Calculated properties

K₂CdBr₃Cl (Immm) by r2SCAN+rVV10 -> ΔEf -1.64 eV/atom
Na₇Co₂O₆ (Cc) by r2SCAN+U -> ΔEf -1.45 eV/atom
Sc₂ZrCu₄Ge₄ (Immm) by r²SCAN -> ΔEf -0.59 eV/atom
Cs₃Ac₂NpTe₆ (C2/m) by r2SCAN+rVV10 -> ΔEf -1.66 eV/atom
SrCu₂ (P6/mmm) by DFT-LDA -> ΔEf -0.02 eV/atom
Fr₂KCdF₆ (Fm3̄m) by r²SCAN -> ΔEf -2.54 eV/atom
K₅Pa₃Se₈ (R3̄m) by r2SCAN+rVV10 -> ΔEf -1.60 eV/atom
LiCu₅Mg₃Zn₄Al₄Se₁₆ (P1) by r²SCAN -> ΔEf -0.88 eV/atom
In₂GaAl₂B₃P₈ (P222) by GGA-PBEsol -> ΔEf -0.15 eV/atom
ScMnPt₂ (P4/mmm) by r²SCAN -> ΔEf -1.05 eV/atom
realgar (As4S4) (P21/c) by r2SCAN+rVV10 -> ΔEf -0.16 eV/atom [expt.: formation enthalpy = -138.1 kJ/mol (298.15 K, derived from fluorine bomb calorimetry)]
Na₃NpO₄(OH)₂·6H₂O (C2/c) by r2SCAN+rVV10 -> ΔEf -1.48 eV/atom
YIr4Ge6 (I-42m) by r²SCAN -> ΔEf -0.52 eV/atom
Mg₂Ir₅InSi₂ (P4/mbm) by r²SCAN -> ΔEf -0.54 eV/atom
CaCuP₂O₇ (P2₁/c) by r²SCAN -> ΔEf -2.42 eV/atom
KLiSnF₆ (P3̄1c) by r²SCAN -> ΔEf -2.98 eV/atom
Ti₃Fe₅ (P4/mmm) by r²SCAN -> ΔEf -0.14 eV/atom
C6H6I2N2O (P-1) by r2SCAN+D3(BJ) -> ΔEf -0.25 eV/atom
Mg₂Zn₃CdO₆ (P1) by MACE-MPA-0+D3(BJ) (machine-learned potential) -> ΔEf -1.91 eV/atom
Ti₂NbGa (Cmcm) by r²SCAN -> ΔEf -0.36 eV/atom
lithium hexafluoroplumbate (P3̄1m) by GGA-PBEsol -> ΔEf -2.44 eV/atom
NaGaS₂ (I4̄2d) by r²SCAN -> ΔEf -1.14 eV/atom
CaPdCd (Pnma) by r²SCAN -> ΔEf -0.63 eV/atom
NaBaUCl6 (P-31c) by r2SCAN+U -> ΔEf -2.41 eV/atom
CrFe₅Cu₂ (I4/mmm) by r²SCAN (remark: doubtful) -> ΔEf 0.15 eV/atom
CaPt3CuB (P6/mmm) by SevenNet-0 (machine-learned potential) -> ΔEf -0.65 eV/atom
TiIr₂In (I4/mmm) by r2SCAN+SOC -> ΔEf -0.65 eV/atom
Sr₂ZnTeS₅ (Cmc2₁) by r²SCAN -> ΔEf -1.27 eV/atom
PtTi₂Te₄ (P3) by r2SCAN+rVV10 -> ΔEf -0.74 eV/atom
Y₃VB₇ (Cmcm) by r²SCAN -> ΔEf -0.68 eV/atom
Cs₃BaBi₄O₁₂ (Im3̄m) by r2SCAN+rVV10 -> ΔEf -1.47 eV/atom
Sc₅Ir₃ (P4/ncc) by r²SCAN -> ΔEf -0.91 eV/atom